DFT results

crystal, symmetry, case, observed, theory, remark, result
SrScPO, Pmc21, -, -, DFT (r2SCAN), elastically unstable, theoretical density 3.14 g/cm3
Sr2InN2, Cmce, -, -, DFT (r2SCAN), -, volume per atom 20.4 Å^3/atom
Sr3La2PuN6, C2/m, -, -, DFT (r2SCAN), -, valence band effective density of states N_v at 300 K 2.9e+19 per cm³; energy offset ΔE to the next same-spin valence band 0.63 eV; magnitude of the VBM offset between spin channels 0.72 eV
Cs3As7, Cmc21, -, -, DFT (r2SCAN), -, total magnetic moment per atom 0.00 μB per atom
Ca6Cu2Sn, Immm, -, -, DFT (r2SCAN), -, volume per atom 29.4 Å^3/atom
Er2P3N7, P-421m, -, -, DFT (r2SCAN), -, effective mass of electrons 0.67 m_e
pyroxene-type BiGaO3, -, -, -, DFT (r2SCAN), -, B_0 94 GPa
Ag3Ga2AlSe6, I-4, -, -, hybrid DFT (HSE06), -, computed band gap 1.69 eV
Rb2SnS3, C2/m, -, -, hybrid DFT (HSE06), -, computed direct gap E_g^dir 3.41 eV; computed E_g^SOC 3.41 eV; computed lowest direct bandgap including spin-orbit interaction 3.41 eV
Y2NiPtGa4, Amm2, -, -, DFT (r2SCAN), -, CIE 1976 lightness 78; CIE a* 1; b* coordinate in CIELAB colour space 5; C*_ab 5
Sr5CaO6, C2/m, -, -, DFT (r2SCAN), -, electron DOS effective mass 1.1 m_e; conduction band effective density of states N_c at 300 K 3e+19 per cm³; CB1–CB2 separation 0.91 eV; effective mass of a hole (m*_h) 1.5 m_e; m_dh* 4.3 m_e; valence band effective density of states N_v at 300 K 2.2e+20 per cm³
C10H6Cl6N2Zn, P-4b2, -, -, r²SCAN+rVV10, -, energy offset between the first and second valence bands 0.00 eV
CuSe2Cl, P21/c, "two-dimensional structure, number of layers: 1", -, PET-OMat-S+D3(BJ) (machine-learned potential), -, energy of cleavage 0.38 J/m^2
Sb16S3, R-3m, -, -, r²SCAN+rVV10, "metallic, and in good metals electrons carry most of the heat", "B/G 1.56; longitudinal wave velocity 3.47 km s⁻¹; shear wave velocity 2.04 km s⁻¹; average sound velocity 2.26 km s⁻¹; Debye temperature T_D 219 K; κ_L,min 0.45 W/m-K"
monolayer PdSe2 on As(01-12), -, -, -, r²SCAN+rVV10, -, unrelaxed separation energy per unit area 0.330 J/m^2; out-of-plane spacing between the 2D layer and the electrode 3.114 Å; work function Φ of the contact 4.479 eV; vacuum level shift on adding the 2D layer 0.156 eV
K2LaUS4, P2/m, -, -, r²SCAN+rVV10, -, size of the spin moment per uranium atom with spin-orbit interaction included 2.42 μ_B; spin contribution to the total magnetic moment with SOC 2.88 μB per formula unit
Mg2MnTaN4, P2/m, -, -, DFT (r2SCAN), -, magnetic moment at the Mn site 3.27 μ_B; magnetic moment at the Ta site 0.03 μ_B
Rb2SrCuCl5, Cmc21, -, -, r²SCAN+rVV10, -, energy offset between the first and second valence bands 0.00 eV
Zn3AlSb3, P2/m, -, -, r²SCAN+rVV10, -, heat of formation -0.01 eV atom⁻¹
V2TaIr, P42/mmc, -, -, DFT (r2SCAN), -, "theoretical density 13.34 g/cm3; ⟨d_NN⟩ 2.508 Å; lattice parameter a 4.857 Å; c lattice constant 5.014 Å; ⟨d_NN⟩ (V site, 14-fold coordination) 2.854 Å"
Na2RbPS4, I-42m, -, -, SG4, -, lowest Γ-point phonon frequency excluding acoustic modes (imaginary reported as negative) 56.08 cm⁻¹; average ε_∞ 3.629; directionally averaged long-wavelength refractive index 1.905; optical birefringence (extraordinary minus ordinary) 0.013
(NH4)2SrFe(CN)6, P21/c, electrons, -, r²SCAN + SOC, "The electrons are so heavy that they may hop rather than move in bands, which the calculation assumes", thermoelectric power (TEP) at 600 K with doping of 1e+18 per cubic centimetre -764 uV/K; thermoelectric power (TEP) at 600 K with doping of 1e+19 per cubic centimetre -565 uV/K; thermoelectric power (TEP) at 600 K with doping of 1e+20 per cubic centimetre -366 uV/K; thermoelectric power (TEP) at 600 K with doping of 1e+21 per cubic centimetre -164 uV/K
FePt3, P4/mmm, -, FePt3 (Pm-3m): formation enthalpy -82.6 kJ/mol, MACE-MPA-0 (machine-learned potential), -, heat of formation -0.21 eV atom⁻¹
La6Sb3As2Te, C2/m, -, -, r²SCAN+rVV10, "metallic, and in good metals electrons carry most of the heat", "B/G 1.71; longitudinal wave velocity 4.23 km s⁻¹; shear wave velocity 2.42 km s⁻¹; average sound velocity 2.69 km s⁻¹; Debye temperature T_D 251 K; κ_L,min 0.49 W/m-K"
C10H11NO8Zn, P21, -, -, r²SCAN+rVV10, -, E above hull 133 meV atom⁻¹; E_coh 4.93 eV atom⁻¹; theoretical density 2.12 g/cm3
LaYV2O8, I-4m2, -, -, DFT (r2SCAN), -, phonon cutoff frequency 954 cm⁻¹; maximum longitudinal phonon frequency at the Gamma point 953 cm⁻¹; phonon band centre 377 cm⁻¹; Debye temp. (from avg. phonon frequency) 723 K; width of the largest phonon bandgap 258 cm⁻¹; zero-point energy (ZPE) 70.1 meV atom⁻¹
In3GaAlN5, R3m, (10-10)-plane biaxial strain: +3%, -, DFT (r2SCAN), without LO-TO splitting, highest optical phonon frequency at Γ 735 cm⁻¹
TiPd4Zn3, I4/mmm, -, -, DFT (r2SCAN), -, total magnetic moment per atom 0.00 μB per atom
Ta5VC6, C2/m, -, -, DFT (r2SCAN), -, average volume of tantalum atoms by Bader partitioning 10.5 Å³; average volume of vanadium atoms by Bader partitioning 8.3 Å³; average volume of carbon atoms by Bader partitioning 11.6 Å³
YZrGa6, P4/mmm, -, -, DFT (r2SCAN), -, unscreened free-carrier plasma energy ħω_p 5.90 eV; lowest volume plasmon energy E_p 14.70 eV; plasmonic quality factor −ε_1/ε_2 at 633 nm 0.15; solar absorptance of an opaque sample 31 %; light transmittance τ_v of a 10 nm layer 15 %; bandwidth of hyperbolic dispersion 0.00 eV
NbV5Cr6, Immm, -, -, DFT (r2SCAN), -, n(Nb 4d) per atom summed over filled states 4.4; normalized first moment of the occupied Nb 4d projected density of states about E_F -2.28 eV; n(V 3d) per atom summed over filled states 3.9; normalized first moment of the occupied V 3d projected density of states about E_F -1.54 eV; n(Cr 3d) per atom summed over filled states 5.2; normalized first moment of the occupied Cr 3d projected density of states about E_F -1.63 eV
Mn2P2S7, C2, -, -, DFT (r2SCAN), -, electron DOS effective mass 1.8 m_e; conduction band effective density of states N_c at 300 K 6.2e+19 per cm³; CB1–CB2 separation within the CBM spin channel 0.04 eV; effective mass of a hole (m*_h) 2.6 m_e; m_dh* 4.2 m_e; valence band effective density of states N_v at 300 K 2.2e+20 per cm³